Computed values

| formula | space group | case | functional | volume [Å3/atom] | measured |
|---|---|---|---|---|---|
| Cs2TeCl4Br2 | I4/mmm | - | PET-OMAD-S (machine-learned potential) | 33.0 | - |
| TaPd2 | Immm, #71 | - | DFT (PBEsol) | 15.3 | volume = 15.36 Å³/atom (diffraction) |
| Ti5Ni3Pd3Al | Imm2 | at 3 GPa | r2SCAN meta-GGA | 14.0 | - |
| Sr2IrCoSi2 | P-4m2, #115 | - | optB88-vdW | 22.6 | - |
| SrLaMnTiO6 | P1, #1 | - | r²SCAN+U | 12.1 | - |
| AgHfBi2Te4 | P2/m, #10 | at 2 GPa | DFT (PBEsol) | 27.6 | - |
| AlB2-type tantalum diboride | - | -1.2% (10-10) biaxial strain | r2SCAN meta-GGA | 9.0 | unstrained TaB2 (P6/mmm): volume = 8.98 Å³/atom (diffraction) |
| lutetium oxide (Lu2O3) | R-3c, #167 | - | r2SCAN meta-GGA | 13.6 | Lu2O3 (I213): volume = 14.02 Å³/atom (diffraction) |
| tetragonal yttrium disilicide | - | - | r²SCAN+D3(BJ) | 18.8 | YSi2 (P6/mmm): volume = 17.71 Å³/atom (diffraction) |
| HoNiAl | P-62m, #189 | - | r2SCAN meta-GGA | 17.6 | - |
| Cd2ZnO3 | Cc | at 2.5 GPa | DFT (PBEsol) | 14.2 | - |
| lead orthosilicate (Pb2SiO4) | Pnma, #62 | at 7.5 GPa | r2SCAN meta-GGA | 13.8 | Pb2SiO4 (C2) at ambient pressure: volume = 16.01 Å³/atom (diffraction) |